We ran r2SCAN on Li2SrSiO4 in P3121 (at 600 K) and found that its lattice heat conductivity is 2.2 W/(m·K), its lattice thermal conductivity without isotope scattering is 2.2 W/(m·K), its κph with boundary scattering for 100 nm grains is 1.9 W/(m·K), its thermal diffusivity α (lattice only) is 0.66 mm²/s, its CV per unit volume is 3.29 MJ/(m³ K) and its anharmonic phonon linewidth as a percentage of phonon frequency (weighted by heat capacity) is 4.4.
We ran r2SCAN on Mg2ZrO4 in C2/m (calculated at 600 K) and found that its lattice heat conductivity is 6.1 W/(m·K), its lattice thermal conductivity without isotope scattering is 6.1 W/(m·K), its κph with boundary scattering for 100 nm grains is 4.2 W/(m·K), its thermal diffusivity α (lattice only) is 2.0 mm²/s, its CV per unit volume is 2.96 MJ/(m³ K) and its anharmonic phonon linewidth as a percentage of phonon frequency (weighted by heat capacity) is 5.0.
When Mg2RhIrO8 in Cmmm (calculated at 600 K) is calculated with r2SCAN, the lattice heat conductivity is 11 W/(m·K), the lattice thermal conductivity without isotope scattering is 11 W/(m·K), the κph with boundary scattering for 100 nm grains is 7.9 W/(m·K), the thermal diffusivity α (lattice only) is 3.1 mm²/s, the CV per unit volume is 3.51 MJ/(m³ K) and the anharmonic phonon linewidth as a percentage of phonon frequency (weighted by heat capacity) is 2.8.
When BaMg2FeH8 in P-3m1 (at 300 K) is calculated with r2SCAN, the lattice heat conductivity is 5.8 W/(m·K), the lattice thermal conductivity without isotope scattering is 5.9 W/(m·K), the κph with boundary scattering for 100 nm grains is 4.0 W/(m·K), the thermal diffusivity α (lattice only) is 3.0 mm²/s, the CV per unit volume is 1.93 MJ/(m³ K) and the anharmonic phonon linewidth as a percentage of phonon frequency (weighted by heat capacity) is 3.5.
We ran r2SCAN on SrGaGeH in P3m1 (calculated at 300 K) and found that its lattice heat conductivity is 8.6 W/(m·K), its lattice thermal conductivity without isotope scattering is 8.9 W/(m·K), its κph with boundary scattering for 100 nm grains is 6.2 W/(m·K), its thermal diffusivity α (lattice only) is 5.2 mm²/s, its CV per unit volume is 1.67 MJ/(m³ K) and its anharmonic phonon linewidth as a percentage of phonon frequency (weighted by heat capacity) is 0.88.
When double perovskite NaCa2IO6 (calculated at 600 K) is calculated with r2SCAN, the a-axis phonon thermal conductivity κph is 1.6 W/(m·K), the lattice thermal conductivity along the b axis is 1.7 W/(m·K) and the lattice thermal conductivity along the c axis is 1.4 W/(m·K).
We ran r2SCAN on Ca3Cu2Zn2P4 in P-3m1 (at 600 K) and found that its a-axis phonon thermal conductivity κph is 3.3 W/(m·K), its lattice thermal conductivity along the b axis is 3.3 W/(m·K) and its lattice thermal conductivity along the c axis is 1.8 W/(m·K).
When Sr2SnO2Se2 in C2/m (calculated at 600 K) is calculated with r2SCAN, the lattice heat conductivity is 1.7 W/(m·K), the lattice thermal conductivity without isotope scattering is 1.7 W/(m·K), the κph with boundary scattering for 100 nm grains is 1.4 W/(m·K), the thermal diffusivity α (lattice only) is 0.93 mm²/s, the CV per unit volume is 1.87 MJ/(m³ K) and the anharmonic phonon linewidth as a percentage of phonon frequency (weighted by heat capacity) is 4.8.
When Ba3Sb2 in P-3m1 (at 600 K) is calculated with r2SCAN+rVV10, the a-axis phonon thermal conductivity κph is 0.62 W/(m·K), the lattice thermal conductivity along the b axis is 0.62 W/(m·K) and the lattice thermal conductivity along the c axis is 0.55 W/(m·K).
We ran r2SCAN on lutetium pyrosilicate (Lu2Si2O7) in P21/c (calculated at 300 K) and found that its a-axis phonon thermal conductivity κph is 7.0 W/(m·K), its lattice thermal conductivity along the b axis is 6.2 W/(m·K) and its lattice thermal conductivity along the c axis is 7.1 W/(m·K). As measured, Lu2Si2O7 (C2/m) has a thermal conductivity of 4.4 W/(m K) (295 K).
When Tl2Ti(IO3)6 in R-3 (calculated at 300 K) is calculated with r2SCAN, the a-axis phonon thermal conductivity κph is 1.0 W/(m·K), the lattice thermal conductivity along the b axis is 1.0 W/(m·K) and the lattice thermal conductivity along the c axis is 0.92 W/(m·K).
We ran r2SCAN+U on LaNiB3O7 in Cmme (calculated at 300 K) and found that its a-axis phonon thermal conductivity κph is 11 W/(m·K), its lattice thermal conductivity along the b axis is 11 W/(m·K) and its lattice thermal conductivity along the c axis is 11 W/(m·K).
We ran r2SCAN+U on FePdSbO6 in P-31c (calculated at 300 K) and found that its lattice heat conductivity is 13 W/(m·K), its lattice thermal conductivity without isotope scattering is 13 W/(m·K), its κph with boundary scattering for 100 nm grains is 7.8 W/(m·K), its thermal diffusivity α (lattice only) is 4.5 mm²/s, its CV per unit volume is 2.78 MJ/(m³ K) and its anharmonic phonon linewidth as a percentage of phonon frequency (weighted by heat capacity) is 0.85.
We ran r2SCAN+rVV10 on InGaAs2 in I-42d (at 300 K) and found that its a-axis phonon thermal conductivity κph is 17 W/(m·K), its lattice thermal conductivity along the b axis is 17 W/(m·K) and its lattice thermal conductivity along the c axis is 15 W/(m·K). As measured, In0.5Ga0.5As (alloy, F-43m) has a thermal conductivity of 0.05 W/(cm K) (polycrystal, lattice part, minimum of the alloy series).
When Sr2FeO3 in Immm (calculated at 600 K) is calculated with r2SCAN+U, the lattice heat conductivity is 3.4 W/(m·K), the lattice thermal conductivity without isotope scattering is 3.4 W/(m·K), the κph with boundary scattering for 100 nm grains is 2.7 W/(m·K), the thermal diffusivity α (lattice only) is 1.3 mm²/s, the CV per unit volume is 2.65 MJ/(m³ K) and the anharmonic phonon linewidth as a percentage of phonon frequency (weighted by heat capacity) is 6.3.
When FeSi-type ruthenium monosilicide (calculated at 600 K) is calculated with r2SCAN, the lattice heat conductivity is 7.6 W/(m·K), the lattice thermal conductivity without isotope scattering is 7.7 W/(m·K), the κph with boundary scattering for 100 nm grains is 5.4 W/(m·K), the thermal diffusivity α (lattice only) is 2.5 mm²/s, the CV per unit volume is 3.06 MJ/(m³ K) and the anharmonic phonon linewidth as a percentage of phonon frequency (weighted by heat capacity) is 1.5.
We ran r2SCAN on CdZnS2 in Cm (calculated at 300 K) and found that its a-axis phonon thermal conductivity κph is 8.3 W/(m·K), its lattice thermal conductivity along the b axis is 9.9 W/(m·K) and its lattice thermal conductivity along the c axis is 9.2 W/(m·K).
When neodymium gallate (NdGaO3) in Pnma (calculated at 600 K) is calculated with r2SCAN, the lattice heat conductivity is 3.3 W/(m·K), the lattice thermal conductivity without isotope scattering is 3.4 W/(m·K), the κph with boundary scattering for 100 nm grains is 2.7 W/(m·K), the thermal diffusivity α (lattice only) is 0.99 mm²/s, the CV per unit volume is 3.36 MJ/(m³ K) and the anharmonic phonon linewidth as a percentage of phonon frequency (weighted by heat capacity) is 5.6.
When α-platinum dioxide in P-3m1 (calculated at 300 K) is calculated with r2SCAN+rVV10, the lattice heat conductivity is 280 W/(m·K), the lattice thermal conductivity without isotope scattering is 300 W/(m·K), the κph with boundary scattering for 100 nm grains is 71 W/(m·K), the thermal diffusivity α (lattice only) is 110 mm²/s, the CV per unit volume is 2.54 MJ/(m³ K) and the anharmonic phonon linewidth as a percentage of phonon frequency (weighted by heat capacity) is 0.17.
When BaCo2(PO4)2 in R-3 (at 600 K) is calculated with r2SCAN+U, the a-axis phonon thermal conductivity κph is 2.5 W/(m·K), the lattice thermal conductivity along the b axis is 2.5 W/(m·K) and the lattice thermal conductivity along the c axis is 1.2 W/(m·K).
We ran r2SCAN on hafnium titanate (HfTiO4) in P-1 (calculated at 300 K) and found that its a-axis phonon thermal conductivity κph is 5.7 W/(m·K), its lattice thermal conductivity along the b axis is 6.0 W/(m·K) and its lattice thermal conductivity along the c axis is 4.4 W/(m·K).
When La4O4Se3 in Amm2 (calculated at 300 K) is calculated with r2SCAN, the lattice heat conductivity is 4.4 W/(m·K), the lattice thermal conductivity without isotope scattering is 4.5 W/(m·K), the κph with boundary scattering for 100 nm grains is 3.2 W/(m·K), the thermal diffusivity α (lattice only) is 2.5 mm²/s, the CV per unit volume is 1.76 MJ/(m³ K) and the anharmonic phonon linewidth as a percentage of phonon frequency (weighted by heat capacity) is 1.8.
We ran r2SCAN on barium gallate (BaGa2O4) in Cc (calculated at 300 K) and found that its a-axis phonon thermal conductivity κph is 2.6 W/(m·K), its lattice thermal conductivity along the b axis is 1.9 W/(m·K) and its lattice thermal conductivity along the c axis is 3.1 W/(m·K).
We ran r2SCAN+U on MnPdAsO6 in C2/c (at 300 K) and found that its lattice heat conductivity is 13 W/(m·K), its lattice thermal conductivity without isotope scattering is 14 W/(m·K), its κph with boundary scattering for 100 nm grains is 8.8 W/(m·K), its thermal diffusivity α (lattice only) is 4.6 mm²/s, its CV per unit volume is 2.92 MJ/(m³ K) and its anharmonic phonon linewidth as a percentage of phonon frequency (weighted by heat capacity) is 0.98.
We ran r2SCAN on K2Ti(IO3)6 in R-3 (calculated at 300 K) and found that its a-axis phonon thermal conductivity κph is 1.4 W/(m·K), its lattice thermal conductivity along the b axis is 1.4 W/(m·K) and its lattice thermal conductivity along the c axis is 1.3 W/(m·K).
We ran r2SCAN on Ga2(SeO3)3 in P63/m (at 300 K) and found that its lattice heat conductivity is 5.3 W/(m·K), its lattice thermal conductivity without isotope scattering is 5.4 W/(m·K), its κph with boundary scattering for 100 nm grains is 3.0 W/(m·K), its thermal diffusivity α (lattice only) is 3.1 mm²/s, its CV per unit volume is 1.73 MJ/(m³ K) and its anharmonic phonon linewidth as a percentage of phonon frequency (weighted by heat capacity) is 2.1.
When IrSb2 in P21/c (calculated at 600 K) is calculated with r2SCAN, the lattice heat conductivity is 8.8 W/(m·K), the lattice thermal conductivity without isotope scattering is 8.8 W/(m·K), the κph with boundary scattering for 100 nm grains is 5.3 W/(m·K), the thermal diffusivity α (lattice only) is 4.8 mm²/s, the CV per unit volume is 1.83 MJ/(m³ K) and the anharmonic phonon linewidth as a percentage of phonon frequency (weighted by heat capacity) is 0.55.
We ran r2SCAN on Ca2ZnHfS5 in Cmc21 (calculated at 300 K) and found that its lattice heat conductivity is 1.5 W/(m·K), its lattice thermal conductivity without isotope scattering is 1.5 W/(m·K), its κph with boundary scattering for 100 nm grains is 1.2 W/(m·K), its thermal diffusivity α (lattice only) is 0.84 mm²/s, its CV per unit volume is 1.78 MJ/(m³ K) and its anharmonic phonon linewidth as a percentage of phonon frequency (weighted by heat capacity) is 3.7.
When SrCuAs in P63/mmc (calculated at 300 K) is calculated with r2SCAN, the lattice heat conductivity is 5.4 W/(m·K), the lattice thermal conductivity without isotope scattering is 5.5 W/(m·K), the κph with boundary scattering for 100 nm grains is 3.9 W/(m·K), the thermal diffusivity α (lattice only) is 3.0 mm²/s, the CV per unit volume is 1.79 MJ/(m³ K) and the anharmonic phonon linewidth as a percentage of phonon frequency (weighted by heat capacity) is 1.4.
When BaLaZnNbO6 in P1 (calculated at 300 K) is calculated with r2SCAN, the lattice heat conductivity is 2.0 W/(m·K), the lattice thermal conductivity without isotope scattering is 2.0 W/(m·K), the κph with boundary scattering for 100 nm grains is 1.6 W/(m·K), the thermal diffusivity α (lattice only) is 0.77 mm²/s, the CV per unit volume is 2.58 MJ/(m³ K) and the anharmonic phonon linewidth as a percentage of phonon frequency (weighted by heat capacity) is 5.4.
When TbWB4 in Pbam (calculated at 600 K) is calculated with r2SCAN, the a-axis phonon thermal conductivity κph is 15 W/(m·K), the lattice thermal conductivity along the b axis is 13 W/(m·K) and the lattice thermal conductivity along the c axis is 18 W/(m·K).
We ran r2SCAN+rVV10 on BaCaZnAs2 in Cmc21 (calculated at 600 K) and found that its a-axis phonon thermal conductivity κph is 1.6 W/(m·K), its lattice thermal conductivity along the b axis is 0.96 W/(m·K) and its lattice thermal conductivity along the c axis is 1.1 W/(m·K).